DFT results

crystal; space group; system; method; result; measured
trigonal ZrPt₂S₅Se; P3m1; -; HSE06+D3(BJ); lowest optical phonon at the zone centre (negative if imaginary) 36.94 cm⁻¹; -
GeSiC2; P-4m2; at 8 GPa; PET-OMAD-S (machine-learned potential); "mean lattice thermal conductivity at 300 K 241.1 W/(m K); lattice thermal conductivity across the c axis at 300 K 257.9 W/(m K); lattice thermal conductivity along the c axis at 300 K 207.7 W/(m K); mean lattice thermal conductivity at 300 K with a single isotope of each element 422.7 W/(m K)"; -
hexagonal Hf₂Cr₃Ir; P6₃/mmc; -; DFT-r2SCAN; "mean Bader charge (Hf) 1.37 e; mean Bader charge (Cr) -0.12 e; mean Bader charge (Ir) -2.39 e"; -
Ca2Co(CN)2; Ibam; -; DFT-r2SCAN; "field gradient Vzz (Ca) 2.09 ×10²¹ V/m²; field gradient's asymmetry (Ca) 0.09; quadrupole coupling size (Ca) 2.06 MHz; highest NQR line (Ca) 0.441 MHz; field gradient Vzz (Co) -6.53 ×10²¹ V/m²; field gradient's asymmetry (Co) 0.01"; -
Ba3La2(CO3)5F2; C2/m; -; DFT-r2SCAN; "electron density of states mass 15 m_e; effective density of conduction states at 300 K 1.5e+21 per cm³; distance to the next conduction band 0.00 eV; hole mass 2.8 m_e; hole density of states mass 3.3 m_e; effective density of valence states at 300 K 1.5e+20 per cm³"; -
monoclinic Y₂MgZrO₆; P2₁/c; 600 K; DFT-r2SCAN; "cubic forces at classical thermal displacements percent of harmonic 20; four phonon percent of heat carrying phonons scattering 18; tunnelling percent of conductivity 39"; -
MgWFe4; F-43m; -; DFT-r2SCAN; "states at the Fermi level per eV per atom of its element (W 5d) 0.68; states at the Fermi level per eV per atom of its element (Fe 3d) 0.45"; -
trigonal TlPbSnBr₆; P3̄1c; -; r2SCAN+rVV10; volume 37 Å³ per atom; -
Bi12SiO20; I23; -; HSE06+D3; "elastic constant C33 148 GPa; elastic constant C44 28.9 GPa; elastic constant C66 28.9 GPa"; C44 25 GPa (295 K, piezoelectric resonance)
orthorhombic K₂Te₃; Pnma; -; phonons at Γ and the response to a field (r2SCAN+rVV10); "static permittivity, as AMSET was given it 14.5; polar phonon's effective energy 16 meV"; -
tetragonal Pt₉AlSn₂; P4/mmm; -; rev-vdW-DF2; density of states within about 0.4 eV of the Fermi level 0.407 states/eV per atom; -
trigonal AlSiCN; P3m1; -; DFT-r2SCAN; lattice thermal conductivity in its best direction at 300 K by the Boltzmann equation in r2SCAN 334.35 W/(m K); -